Calculated properties

* GaSiS₃ (space group P3̄1m, #162): r2SCAN and r2SCAN+rVV10 highest polar longitudinal frequency 560 cm-1
* ordered Zr₀.₅Ti₀.₅Se₁.₅Te₀.₅ (space group P3m1, #156), neutral tellurium vacancy (V_Te), 54-atom cell: DFT (LDA) density of states within about 0.4 eV of the Fermi level 0.423 states/eV per atom
* ScTiGaAl₅ (space group P4/mmm, #123), spin-orbit: if heavy: phonons alone in r2SCAN, at 300 K phonon-limited resistivity at 300 K in r2SCAN, with any correction for spin-orbit coupling 12.26 μΩ cm, mean free path of electrons at 300 K in r2SCAN, with any correction for spin-orbit coupling 12.9 nm
* Zr₂VAuN (space group P4/mmm, #123): PBEsol+DMFT largest lasting moment of a d shell in the paramagnet 0.740 μB, largest instantaneous moment of a d shell 1.961 μB
* ScNiAuIn (space group F4̄3m, #216): DFT-r2SCAN formation energy -0.51 eV/atom
* BiCu₂AlSe₄ (space group I4̄2m, #121): HSE06+SOC undoped conductivity over relaxation time (a, 300 K) 0.0030 ×10¹⁸ per Ω m s, undoped conductivity over relaxation time (a, 600 K) 0.30 ×10¹⁸ per Ω m s, undoped conductivity over relaxation time (a, 900 K) 1.7 ×10¹⁸ per Ω m s, undoped conductivity over relaxation time (c, 300 K) 0.00073 ×10¹⁸ per Ω m s, undoped conductivity over relaxation time (c, 600 K) 0.059 ×10¹⁸ per Ω m s, undoped conductivity over relaxation time (c, 900 K) 0.29 ×10¹⁸ per Ω m s
* Sr2Bi2Te5 (space group P-3m1): the study of doping limits (r2SCAN+rVV10, against HSE06's band edges) n-type doping limit below the conduction-band bottom 0.21 eV, p-type doping limit above the valence-band top 0.25 eV
* ordered SrNi₂Sn₁.₅Ge₀.₅ (space group P4̄m2, #115): DFT-r2SCAN colour CIELAB (L*) 76, colour CIELAB (a*) 5, colour CIELAB (b*) 11, colour CIELAB (C*) 12
* BaHfTe2 (space group Cmcm): DFT-r2SCAN density 6.67 g/cm³, energy above competing phases 75 meV/atom, cohesive energy 4.63 eV/atom, states at Fermi level 0.23 per eV per atom
* AlB₄N₅ (space group I4̄, #82): DFT-PBEsol electron effective mass 0.41 m_e
* Cr4SnSe8 (space group F-43m): DFT-r2SCAN rms displacement along one axis at 298 K (Cr) 0.094 Å, rms displacement along one axis at 298 K (Sn) 0.090 Å, rms displacement along one axis at 298 K (Se) 0.096 Å
* (101̄0)-oriented C14 NbCo₂ surface, terminated by Nb₂Co over 2 Co: DFT-r2SCAN outer atoms move out from slab middle (Nb) -0.17 Å, outer atoms move out from slab middle (Co) -0.05 Å
* tetragonal WO₃ (space group P4/ncc, #130), +1.5% uniaxial strain along [001]: WC electron effective mass 0.25 m_e [experiment: unstrained WO3 (P21/c): electron mass = 0.9 m_e (298 K, approximate value)]
* MgRu4Sn6 (space group I-42m): DFT-r2SCAN wavelength (dip in reflectance) 620 nm, reflectance (dip in reflectance) 40 %
* Y₄Bi₂N (space group I4/mmm, #139): r2SCAN+rVV10 net spin moment (with spin-orbit coupling) 1.54 μB per formula unit
* (101)-oriented AgCuZnSiSe₄ surface (space group I4̄, #82): DFT-r2SCAN surface energy 0.39 J/m2
* cubic NaCl(110)/hexagonal LaBr₃(101̄1) stack, fit 2: r2SCAN+rVV10 work of separation 0.267 J/m², shortest distance across 2.79 Å, interface dipole -1.08 eV
* Ga₅AlPN₅ (space group P3m1, #156): PET-OMat-S (machine-learned potential) (remark: without LO-TO splitting) highest zone-center phonon 740 cm-1
* C₁₀H₁₀AuN₂Se₈ (space group P1̄, #2): rev-vdW-DF2 (remark: doubtful: the cell isn't fully relaxed) volume 15.0 Å³/atom
* ordered AgInTe₀.₅Se₁.₅ (space group C2, #5), indium antisite on the silver site (In_Ag), in the growth that favours it most: r2SCAN+rVV10 with HSE06 band edges (remark: further charges may be stable) formation energy with Fermi level in mid gap 0.39 eV
* CsBaCrCl₆ (space group P312, #149): r2SCAN+U+rVV10 field gradient Vzz (Cs) -2.68 ×10²¹ V/m², field gradient's asymmetry (Cs) 0.00, quadrupole coupling size (Cs) 0.222 MHz, highest NQR line (Cs) 0.048 MHz, field gradient Vzz (Ba) 10.7 ×10²¹ V/m², field gradient's asymmetry (Ba) 0.00
* cubic ZrO₂(111)/hexagonal Ba₄Ta₂O₉(0001) stack: r2SCAN+rVV10 work of separation 0.235 J/m², shortest distance across 3.19 Å, interface dipole -0.00943 eV
* RbBa₂TaO₅ (space group Immm, #71), -1.6% biaxial strain in the (010) plane: SevenNet-l3i5+D3(BJ) (machine-learned potential) energy relative to the unstrained cell 5.643 meV/atom, mean in-plane stress, positive in tension -3.200 GPa
* V6O11 (space group P-1): DFT-r2SCAN magnetisation 0.55 T, spin polarisation at Fermi level 100 %
* ScZrCo₂Al (space group Imm2, #44): DFT-r2SCAN electrons per atom (filled shells, Sc 3d) 1.9, band centre from the Fermi level (filled shells, Sc 3d) -2.02 eV, electrons per atom (filled shells, Zr 4d) 3.1, band centre from the Fermi level (filled shells, Zr 4d) -2.23 eV, electrons per atom (filled shells, Co 3d) 7.9, band centre from the Fermi level (filled shells, Co 3d) -2.01 eV
* Ba₃CdO₄ (space group Amm2, #38), on the lattice of Ba3PbO4: DFT-PBEsol onset of strong absorption (10 per μm) 2.358 eV, reflectance at 589 nm 17.99 %, refractive index at 589 nm 2.409, extinction coefficient at 589 nm 0.359, refractive index at 193 nm 2.122, extinction coefficient at 193 nm 0.863
* YAl₃Cl₁₂ (space group P3₁12, #151): r2SCAN+rVV10 calculated band gap 4.55 eV
* MnSe (space group P6₃/mmc, #194), spins 90° spiral: DFT-PBEsol density of states within about 0.4 eV of the Fermi level 0.615 states/eV per atom, largest spin moment on one atom 3.622 μB, energy relative to the parallel start -66.73 meV per Mn atom
* half-Heusler TbPtSb: DFT-r2SCAN mean on site force constant (Tb) 160 N/m, mean on site force constant (Pt) 106 N/m, mean on site force constant (Sb) 131 N/m
* Mg₂VN₃ (space group Cmc2₁, #36): PBEsol, with HSE06's band energies acoustic phonons' share of the holes' resistance, to the nearest 5% 30 %, momentum relaxation time of holes 22 fs, hole mobility from full matrix elements, along the best axis 29 cm²/(V s), size of the Seebeck coefficient with 10¹⁸ holes per cm³, by that model 600 μV/K, holes' density-of-states mass on HSE06's bands 3.28 mₑ, weighted hole mobility, the mobility times the density-of-states mass to the power 3/2 130 cm²/(V s)
* A-type Pr2O3 (space group P-3m1): HSEsol (remark: 4f levels left out) calculated band gap 5.14 eV [experiment: band gap = 3.9 eV (single crystal, optical absorption edge)]
* Hg₃CrO₂F₆ (space group C2/m, #12): r2SCAN+U+rVV10 shifted to the HSE06 gap refractive index at long wavelengths 1.86, electronic permittivity 3.47, refractive index at 589 nm 1.93, birefringence at long wavelengths 0.206, birefringence at 589 nm 0.247, onset of direct absorption at 1 per μm 2.56 eV